Calculated properties

crystal  space group  system  theory  result  measured
CaCu$_{2}$SiS$_{4}$  I-42m, No. 121  -  GGA-PBEsol  lowest Γ-point phonon frequency excluding acoustic modes (imaginary reported as negative) 57.27 cm^-1; ε$_{∞}$ (isotropic average) 7.069; isotropically averaged refractive index n(λ → ∞) 2.659; Δn (n$_{e}$ − n$_{o}$) -0.103  -
Fe$_{2}$Mo$_{3}$O$_{12}$  P-1, No. 2  -  r2SCAN+U  shear modulus G 26.6 GPa; modulus of elasticity 68.0 GPa; Poisson's ratio 0.28; density 3.90 g cm⁻³; incompressibility K 41.5 GPa; Ranganathan–Ostoja-Starzewski anisotropy index 1.4  -
BaAg$_{2}$Al$_{5}$  Immm, No. 71  -  r2SCAN meta-GGA  Ba 5p orbital occupancy per atom 5.9; Ba 5p-band center vs. E$_{F}$ (occupied states) -13.54 eV; Ag 4d orbital occupancy per atom 9.7; Ag 4d-band center vs. E$_{F}$ (occupied states) -6.14 eV; Al 3p orbital occupancy per atom 2.4; Al 3p-band center vs. E$_{F}$ (occupied states) -3.34 eV  -
NaAg$_{3}$HfSe$_{4}$  P-43m, No. 215  -  r2SCAN+rVV10  energy above hull (E$_{hull}$) 71 meV atom⁻¹; cohesive energy (E$_{coh}$) 3.88 eV/atom; density 5.70 g cm⁻³; formation energy per atom including spin-orbit coupling -0.757 eV/atom  -
C$_{6}$ON$_{4}$  P2$_{1}$/c, No. 14  -  r2SCAN+rVV10  electron effective mass at 4° from [10−1] 2.1 m₀; electron effective mass at 19° from [101] 4.8 m₀; electron effective mass along the b axis 7.8 m₀  -
ZrNb$_{2}$Te$_{6}$  C2/m, No. 12  -  r2SCAN+rVV10  Fermi-level DOS projected onto Zr 4d orbitals (per eV per Zr atom) 0.33; Fermi-level DOS projected onto Nb 4d orbitals (per eV per Nb atom) 0.47; Fermi-level DOS projected onto Te 5s orbitals (per eV per Te atom) 0.006; Fermi-level DOS projected onto Te 5p orbitals (per eV per Te atom) 0.17  -
Li2TlLaO4  I-42m  -  r2SCAN meta-GGA  energy above hull (E$_{hull}$) 40 meV atom⁻¹; cohesive energy (E$_{coh}$) 4.70 eV/atom; density 6.75 g cm⁻³; formation energy per atom including spin-orbit coupling -2.126 eV/atom  -
TlSr$_{2}$InV$_{2}$O$_{10}$  P-1, No. 2  -  r2SCAN meta-GGA  density 5.39 g cm⁻³; E$_{hull}$ (compound itself excluded from the hull) 17 meV atom⁻¹; cohesive energy (E$_{coh}$) 5.34 eV/atom  -
ZrGeO$_{4}$  I4$_{1}$/a, No. 88  -  GGA-PBE  compression modulus 202 GPa  bulk modulus = 238 GPa (high-pressure angle-dispersive powder X-ray diffraction)
TlSbTeO6  P312  -  GGA-PBEsol  lowest Γ-point phonon frequency excluding acoustic modes (imaginary reported as negative) 46.19 cm^-1; ε$_{∞}$ (isotropic average) 3.930; isotropically averaged refractive index n(λ → ∞) 1.982  -
alpha-Zn$_{3}$(PO$_{4}$)$_{2}$  -  free carriers (electrons)  HSE06 with spin–orbit coupling  thermoelectric power at 600 K and a carrier density of 1e+18 cm⁻³ -482 μV/K; thermoelectric power at 600 K and a carrier density of 1e+19 cm⁻³ -287 μV/K; thermoelectric power at 600 K and a carrier density of 1e+20 cm⁻³ -117 μV/K  -
α-TeO$_{2}$  -  at 300 K  r2SCAN meta-GGA  median mean free path of heat carriers 19 nm; median v$_{g}$ of heat-carrying phonons 2.1 km/s; median heat-carrier lifetime 9.0 ps  -
Y$_{4}$Si$_{2}$O$_{7}$S$_{3}$  I4$_{1}$/amd, No. 141  free carriers (electrons)  HSE06 hybrid DFT  highest power factor normalised by the relaxation time at 300 K 5.2 ×10¹⁰ W/(m K² s); highest power factor normalised by the relaxation time at 600 K 9.9 ×10¹⁰ W/(m K² s); highest power factor normalised by the relaxation time at 900 K 11 ×10¹⁰ W/(m K² s)  -
KPb$_{2}$NpO$_{6}$  C2/m, No. 12  -  r2SCAN meta-GGA  K 3p orbital occupancy per atom 6.0; DOS-weighted average of E − E$_{VBM}$ over occupied K 3p states -11.75 eV; Pb 6s orbital occupancy per atom 1.8; DOS-weighted average of E − E$_{VBM}$ over occupied Pb 6s states -5.42 eV; Pb 6p orbital occupancy per atom 0.9; DOS-weighted average of E − E$_{VBM}$ over occupied Pb 6p states -2.38 eV  -
TaNb$_{2}$Mo$_{3}$  P2/m, No. 10  -1% biaxial strain in the (001) plane  rMS-RPBEl  theoretical band gap E$_{g}$ 0.0 eV  -
BaPtGa$_{3}$  I4mm, No. 107  -  r2SCAN meta-GGA  single-crystal elastic constant C11 110 GPa; single-crystal elastic constant C12 36.6 GPa; single-crystal elastic constant C13 59.0 GPa; single-crystal elastic constant C33 117 GPa; single-crystal elastic constant C44 39.0 GPa; single-crystal elastic constant C66 25.8 GPa  -
ScTaOs$_{2}$(110)  Fm-3m, No. 225  -  r2SCAN meta-GGA  workfunction 4.5 eV  -
Ga$_{3}$O$_{3}$(PO$_{4}$)  R3m, No. 160  at 300 K  r2SCAN meta-GGA  lattice contribution to the thermal conductivity along a within one grain of size 100 nm 4.5 W/(m·K); phonon thermal conductivity in the b direction inside one 100 nm grain 4.5 W/(m·K); grain-interior phonon thermal conductivity parallel to c at 100 nm grain size 4.1 W/(m·K)  -
Hf$_{3}$Ru$_{2}$  P4/mmm, No. 123  -  r2SCAN meta-GGA  Fermi-level DOS projected onto Hf 5d orbitals (per eV per Hf atom) 0.53; Fermi-level DOS projected onto Ru 4d orbitals (per eV per Ru atom) 0.17  -
w-BN  P6$_{3}$mc, No. 186  -  r2SCAN meta-GGA  bandgap pressure coefficient α$_{P}$ -4.7 meV/GPa; theoretical hydrostatic deformation potential of the gap (dE_g/dlnV) 1.83 eV; theoretical V(∂E$_{g}$^dir/∂V) -5.23 eV; incompressibility K 392 GPa  bulk modulus = 375 GPa (synchrotron powder diffraction in a diamond anvil cell to 66 GPa); BN (P63/mmc): pressure slope of the gap = -36 meV/GPa (for the indirect gap, from the optical absorption edge)
Y6UO12  R-3  -  r2SCAN meta-GGA  energy above hull (E$_{hull}$) 0.0 meV atom⁻¹; cohesive energy (E$_{coh}$) 7.22 eV/atom; density 5.98 g cm⁻³; formation energy per atom including spin-orbit coupling -3.848 eV/atom  -
anti-Ruddlesden-Popper Ca$_{4}$P$_{2}$O(001)  -  outermost layer Ca, subsurface P, from the bulk band edges  r2SCAN meta-GGA  surface electron affinity (EA) 2.0 eV  -
LaPt$_{2}$B  P3$_{2}$12, No. 153  -  r2SCAN meta-GGA  lattice constant a 5.552 Å; c-axis length 7.983 Å  -
Ba$_{5}$(BO$_{3}$)$_{3}$F  Pnma, No. 62  -  r2SCAN meta-GGA  electric field gradient V$_{zz}$ at F -0.77 ×10²¹ V/m²; F-site field-gradient asymmetry parameter 0.94  -
Gd$_{3}$ReO$_{7}$  Cmcm, No. 63  -  r2SCAN meta-GGA  density 8.79 g cm⁻³; E$_{hull}$ (compound itself excluded from the hull) 30 meV atom⁻¹; cohesive energy (E$_{coh}$) 6.71 eV/atom  -
B$_{6}$NP$_{5}$  Pmm2, No. 25  -  RPA@r2SCAN  ΔH$_{f}$ -0.4 eV/atom  -
SnGeO$_{3}$  R-3, No. 148  -  GW (G₀W₀@r2SCAN)  theoretical smallest valence-to-conduction band separation at the same k-point 4.68 eV; quasiparticle residue at the top of the valence band 0.80; quasiparticle renormalization factor Z at the CBM 0.82; theoretical energy gap including spin-orbit interaction 3.62 eV; theoretical min. direct gap (incl. SOC) 4.67 eV  -
MnNi4Ga  C2/m  -  r2SCAN meta-GGA  magnetic moment per atom 0.0 Bohr magnetons per atom  -
FeB-type ZrGe  -  Ge 3d core level, reference: germanium, in space group 227  r2SCAN meta-GGA  binding energy with respect to E$_{F}$ 28.94 eV; BE shift -0.42 eV; core-level shift excluding final-state screening -0.24 eV; final-state contribution to the CLS -0.19 eV  -
MoNi$_{3}$  Pm-3n, No. 223  -  OFR2  ΔH$_{f}$ 0.0 eV/atom  -
ordered BeTe$_{0.5}$Se$_{0.5}$  I-42d, No. 122  -  r2SCAN meta-GGA  direction-averaged coefficient of linear thermal expansion (CLTE) at 300 K 8.1 10⁻⁶/K; mean coefficient of linear thermal expansion from 300 to 1000 K 9.9 10⁻⁶/K; coefficient of thermal expansion at 300 K in the full quasiharmonic approximation 8.3 10⁻⁶/K; mode-averaged Grüneisen parameter ⟨γ⟩ at T = 300 K 0.95; isochoric temperature derivative of pressure at 300 K 1.6 MPa/K; zero-point volume expansion 0.87 % of volume  -
LiLa$_{2}$PuS$_{5}$  Cmc2$_{1}$, No. 36  -  r2SCAN shifted to the HSE06 gap  theoretical optical absorption onset relative to E$_{g}$ 0.38 eV; E$_{onset}$ (direct absorption, α = 10/μm) 3.50 eV; α$_{dir}$(589 nm) 3.2 per μm; ideal solar cell efficiency for a 0.5 μm thick absorber with direct absorption only 20.1 %  -